When MgFeF6 (space group P21/c) is calculated with r2SCAN+U, the average volume per atom is 12 Å³ per atom. We ran SevenNet-0 (machine-learned potential) on Hg2ZnS3 (space group P3m1) and found that its VRH shear modulus G is 15.17 GPa, its E_Hill is 41.44 GPa, its elastic constant C11 is 74.21 GPa, its elastic constant C12 is 40.75 GPa, its elastic constant C13 is 35.67 GPa and its elastic constant C33 is 91.66 GPa. We ran PBE+D4 on a (010)-oriented slab of AlBN2 (approximately 10 Å thick, indexed in the ordered unit cell, with In on the outermost Al sites) and found that its E_vac − EF is 4.1 eV. When LuB2C4 (space group Pmma) is calculated with r2SCAN meta-GGA, the volumetric mass density is 5.99 g/cm³, the cohesive energy is 7.01 eV per atom and the total density of states (TDOS) at EF is 0.112 per eV per atom. When FeCoPdPtB4 (space group Pm) (1/1 superlattice) is calculated with PW91, the calculated energy band gap is 0.0 eV. When LaCd3As3 (space group P63/mmc) is calculated with r2SCAN meta-GGA, the volumetric mass density is 6.27 g/cm³, the E_compound − E_competing phases is -31 meV per atom and the cohesive energy is 2.94 eV per atom. We ran AM05 on Mo (space group Im-3m) (under 5 GPa pressure) and found that its density of states within about 0.2 eV of the Fermi energy is 0.610 states/eV per atom, its average electron speed at the Fermi level is 8.153 10⁵ m/s, its orientationally averaged unscreened plasma frequency is 9.047 eV and its product of resistivity and electron mean free path, averaged over directions is 5.707 10⁻¹⁶ Ω m². When Mo (Im-3m) is measured, the product of resistivity and mean free path is 7.7 10⁻¹⁶ Ω m² (film, 295 K, by Fuchs' model, Fuchs-Sondheimer fit of resistivity against thickness). When Mo (Im-3m) at ambient pressure is measured, the plasma energy is 5.78 eV (from infrared Drude fit, optical). We ran DFT (PBEsol) on breithauptite (NiSb) (space group P63/mmc) (under 5 GPa pressure) and found that its lowest zone-center optical phonon frequency (negative if imaginary) is 146.5 cm-1, its phonon-limited in-plane resistivity ρab at room temperature is 7.066 μΩ·cm, its c-axis electron-phonon resistivity at room temperature is 9.215 μΩ·cm, its λe-ph is 0.263 and its electron mean free path at room temperature is 13.64 nm.